## Na2Tl3GaBr6 in C2/m
r2SCAN+rVV10 results
electric field gradient V$_{zz}$ at Na: 0.159 ×10²¹ V/m²
EFG asymmetry (Na): 0.87
modulus of the sodium nuclear quadrupole coupling e²Qq/h: 0.400 MHz
highest NQR transition frequency for Na: 0.224 MHz
electric field gradient V$_{zz}$ at Ga: 1.04 ×10²¹ V/m²
EFG asymmetry (Ga): 0.08

## Rb2NaMnO4 in P21/m
r2SCAN+U results
remark: without LO-TO splitting
maximum zone-center phonon frequency (no LO-TO splitting): 821 1/cm

## Fd-3m LaNi2(110) on P21/c As2Se3(010)
r2SCAN+rVV10 with HSE06 band edges results
remark: this method failed a lab check: a barrier's change between two metals on one substrate
barrier height Φ$_{Bn}$: 0.82 eV
barrier height Φ$_{Bp}$: 1.15 eV

## monoclinic CrS$_{6}$F$_{2}$ in No. 12
r2SCAN+rVV10 results
remark: has imaginary modes; without LO-TO splitting
maximum zone-center phonon frequency (no LO-TO splitting): 477 1/cm

## trigonal SrInMoF$_{6}$ in No. 163
r2SCAN+U results
V/N: 18.6 A^3/atom

## trigonal SrYOsO$_{6}$ in No. 163
r²SCAN results
Curie point temperature: 172 K
T$_{MFA}$: 228 K
Curie–Weiss θ: 228 K
total magnon bandwidth W$_{mag}$: 177 meV

## monoclinic Ba$_{2}$PdPH in No. 11
r2SCAN+rVV10 results
electric field gradient V$_{zz}$ at P: -3.75 ×10²¹ V/m²
EFG asymmetry (P): 0.18
electric field gradient V$_{zz}$ at H: 0.68 ×10²¹ V/m²
EFG asymmetry (H): 0.10
modulus of the hydrogen nuclear quadrupole coupling e²Qq/h: 0.047 MHz
highest NQR transition frequency for H: 0.036 MHz

## α-Ta2C in P-3m1
GGA-PBEsol results
remark: doubtful
average v$_{F}$: 4.075 10⁵ m/s

## monoclinic Mg$_{7}$Cu$_{2}$Ga$_{2}$ in No. 12
r²SCAN results
ε$_{2}$^inter(3 eV): 6.9
ε$_{2}$^inter(5 eV): 2.1

## CrRuIrGa in R3m, -2% uniaxial strain along [1-100]
GGA-PBEsol results
remark: doubtful: the average over energy may be far from the value at the Fermi level itself, and can even change the other way
mean density of states in a window of roughly ±0.4 eV centred on E$_{F}$: 0.529 states/eV per atom

## monoclinic Ag$_{2}$As$_{2}$Se$_{5}$ in No. 12, at a temperature of 300 K
r2SCAN+rVV10 results
upper cut-off frequency enclosing 50% of the integrated spectral thermal conductivity κ(ω) for 100 nm grains: 41 1/cm
upper cut-off frequency enclosing 90% of the integrated spectral thermal conductivity κ(ω) for 100 nm grains: 156 1/cm

## amorphous Ba0.8La0.2O1.1 on 4H-SiC
r2SCAN with hybrid band edges results
remark: a learned potential made the glass
valence-band edge of 4H-SiC above that of Ba$_{0.8}$La$_{0.2}$O$_{1.1}$: 1.29 eV

## two-layer pseudowollastonite (calcium metasilicate) in No. 15, Cl-for-O substitution, 8f site at (0.23, 0.4, 0.39)
DD-RSH-CAM results
charge-state transition level (+/-) referenced to the VBM: 6.41 eV
charge-state transition level (+/-) under the CBM: 2.51 eV

## monoclinic Na$_{3}$Ga$_{3}$VO$_{8}$ in No. 12
r2SCAN+U results
V/N: 10.9 A^3/atom

## orthorhombic Zr$_{6}$ZnIn$_{5}$ in No. 65
r²SCAN results
ε$_{2}$^inter(3 eV): 16
ε$_{2}$^inter(5 eV): 12

## TiS$_{3}$(001) on an AlF$_{3}$(11$\bar{2}$0) substrate
r2SCAN+rVV10 results
ideal work of separation (W$_{sep}$): 0.18 J/m²
shortest film–substrate distance: 3.15 Å
interface dipole potential: -0.15 eV

## Cu(H2PO2)2 in P21/c
r2SCAN+rVV10 results
V/N: 10.3 A^3/atom
lab value: volume 10.84 Å³/atom (270 K, diffraction)

## tetragonal Sr$_{2}$MnNbO$_{6}$ in No. 87
r2SCAN+U results
K: 156 GPa

## tetragonal Hf$_{2}$TaTiCr$_{8}$ in No. 115
GGA-PBEsol results
formation energy per atom: -0.12 eV per atom

## monoclinic BaLaCoO$_{4}$ in No. 8
r2SCAN+U results
hyperbolic spectral bandwidth Δ(ħω): 0.47 eV
average imaginary part of the interband relative permittivity (800–2500 nm): 3.4

## β-silicon nitride, P–vacancy defect pair (P$_{Si}$–V$_{Si}$)
PBE0 results
remark: P_Si–v_Si can rearrange into a lower defect; v_Si(-4) may not be converged; v_Si can rearrange into a lower defect
E$_{bind}$ for P$_{Si}$[+] + V$_{Si}$[4-] → (P$_{Si}$–V$_{Si}$)[3-] (isolated defects minus complex): 2.90 eV

## La2Au in Pnma, (001) surface, 4.7 Å film
r²SCAN results
mean density of states in a window of roughly ±0.2 eV centred on E$_{F}$: 1.560 states/eV per atom

## rhombohedral Ba$_{7}$Ga$_{10}$ in No. 166
r²SCAN results
elastic stiffness C11: 70.3 GPa
elastic stiffness C12: 13.4 GPa
elastic stiffness C13: 18.3 GPa
elastic stiffness C33: 59.6 GPa
elastic stiffness C44: 22.1 GPa
elastic stiffness C14: -0.3 GPa

## monoclinic MnOF in No. 12, at a temperature of 600 K
r2SCAN+U results
intragrain lattice thermal conductivity along a for a grain size of 100 nm: 2.2 W/(m·K)
single-grain lattice thermal conductivity κ$_{l}$ (b axis, 100 nm grain): 7.2 W/(m·K)
intragranular κ$_{lat}$ along the c axis (grain size 100 nm): 8.6 W/(m·K)